Within DFT-r2SCAN, BiSc2TeO8 (Cmmm) is found to have a mean Bader basin volume (Bi) of 15.6 Å³, a mean Bader basin volume (Sc) of 8.6 Å³, a mean Bader basin volume (Te) of 8.5 Å³ and a mean Bader basin volume (O) of 13.8 Å³.
Within DFT-PBEsol, KMg2Cd2As3 (R-3m) is found to have a lowest optical phonon at the zone centre (negative if imaginary) of 43.58 cm⁻¹.
HfZn2Al5 (C2/m) was studied in DFT-r2SCAN, where its field gradient Vzz (Hf) equals -12.1 ×10²¹ V/m², its field gradient's asymmetry (Hf) equals 0.57, its quadrupole coupling size (Hf) equals 983 MHz, its highest NQR line (Hf) equals 204 MHz, its field gradient Vzz (Zn) equals -4.60 ×10²¹ V/m² and its field gradient's asymmetry (Zn) equals 0.74.
When CrRhAs (P-62m) is measured, the Debye temperature is 232 K (single crystal, calorimetric, T^3 term of the low-temperature heat capacity). CrRhAs (P-62m) was studied in DFT-r2SCAN (remark: metallic, and in good metals electrons carry most of the heat), where its bulk over shear modulus equals 2.40, its longitudinal sound speed equals 5.42 km/s, its transverse sound speed equals 2.81 km/s, its mean sound speed equals 3.14 km/s, its Debye temperature equals 380 K and its minimum lattice thermal conductivity equals 1.0 W/(m K).
Within r²SCAN+rVV10, C13H11Cl2N2Sb (P21/m) is found to have a mean electron effective mass of 3.10 electron masses.
Within r²SCAN+rVV10, Be2NpI8 (C2/m) is found to have a net magnetic moment of 0.00 μB per atom.
a (0 1 0)-oriented KPr(SO4)2 surface (P-1) (top layer O, then O and K) was studied in DFT-r2SCAN (remark: 4f levels left out), where its filled surface states above valence top equals 0.17 eV and its tensile surface stress averaged over directions equals 1.1 N/m.
Within DFT-r2SCAN, BaSr2O3 (P-3m1) is found to have a specific heat at 300 K of 0.388 J/(g K).